Computed values

formula  space group  theory  result  expt.
CaScGa  P4/nmm  r2SCAN  energy above hull 43 meV/atom; cohesive energy 3.44 eV/atom; states at Fermi level 0.14 per eV per atom; unenhanced Sommerfeld coefficient 0.96 mJ/(mol K²); density 3.26 g/cm³  -
La3ScSn12  P4/mmm  r2SCAN  energy above hull 35 meV/atom; cohesive energy 3.91 eV/atom; states at Fermi level 0.62 per eV per atom; unenhanced Sommerfeld coefficient 23.5 mJ/(mol K²); density 7.30 g/cm³; formation energy with spin-orbit coupling -0.474 eV/atom  -
TaAlB4  P6/mmm  r2SCAN  energy above hull 46 meV/atom; cohesive energy 6.43 eV/atom; states at Fermi level 0.12 per eV per atom; unenhanced Sommerfeld coefficient 1.62 mJ/(mol K²); density 7.89 g/cm³; formation energy with spin-orbit coupling -0.381 eV/atom  -
EuBe13  Fm-3c  r2SCAN  energy above hull 0.0 meV/atom; cohesive energy 3.81 eV/atom; states at Fermi level 0.24 per eV per atom; unenhanced Sommerfeld coefficient 7.8 mJ/(mol K²); density 3.28 g/cm³  Sommerfeld coefficient 10.21 mJ/(mol K²) (roughly, below about 13 K, from the heat capacity, on a single crystal), density 3.282 g/cm³ (X-ray density)
Fe2Pt8In  C2/m  r2SCAN  energy above hull 55 meV/atom; cohesive energy 5.50 eV/atom; states at Fermi level 0.63 per eV per atom; unenhanced Sommerfeld coefficient 16.4 mJ/(mol K²); density 17.69 g/cm³; formation energy with spin-orbit coupling -0.278 eV/atom  -
Ce3PdPt2InSn2  Amm2  r2SCAN  energy above hull 0.0 meV/atom; cohesive energy 5.09 eV/atom; states at Fermi level 0.71 per eV per atom; unenhanced Sommerfeld coefficient 15.12 mJ/(mol K²); density 10.11 g/cm³; formation energy with spin-orbit coupling -1.035 eV/atom  -
Hf3Nb2Ge3  P63/mcm  r2SCAN  energy above hull 0.0 meV/atom; cohesive energy 6.18 eV/atom; states at Fermi level 0.54 per eV per atom; unenhanced Sommerfeld coefficient 10.24 mJ/(mol K²); density 10.76 g/cm³; formation energy with spin-orbit coupling -0.731 eV/atom  -
V2MnCo  P4/mmm  r2SCAN  energy above hull 60 meV/atom; cohesive energy 4.46 eV/atom; states at Fermi level 0.46 per eV per atom; unenhanced Sommerfeld coefficient 4.36 mJ/(mol K²); density 7.52 g/cm³  -
BaMnSe3  P2_1/m  r2SCAN+rVV10  energy above hull 81 meV/atom; cohesive energy 4.06 eV/atom; states at Fermi level 0.30 per eV per atom; unenhanced Sommerfeld coefficient 3.50 mJ/(mol K²); density 5.53 g/cm³  -
La3AsTe2  P-3m1  r2SCAN+rVV10  energy above hull 8 meV/atom; cohesive energy 5.34 eV/atom; states at Fermi level 0.50 per eV per atom; unenhanced Sommerfeld coefficient 7.02 mJ/(mol K²); density 6.41 g/cm³; formation energy with spin-orbit coupling -1.875 eV/atom  -
Tm3Co2Ge4  C2/m  r2SCAN  energy above hull 1 meV/atom; states at Fermi level 0.46 per eV per atom; unenhanced Sommerfeld coefficient 9.81 mJ/(mol K²); density 9.38 g/cm³; net moment without 4f moments 0.00 μB per formula unit  -
Sc4PtCu2Ga  R-3m  r2SCAN  energy above hull 0.0 meV/atom; cohesive energy 4.73 eV/atom; states at Fermi level 0.69 per eV per atom; unenhanced Sommerfeld coefficient 13.04 mJ/(mol K²); density 6.75 g/cm³; formation energy with spin-orbit coupling -0.673 eV/atom  -